For lead, the ionization energy is 7.42 eV.

The ionization energy of bismuth is 7.29 eV.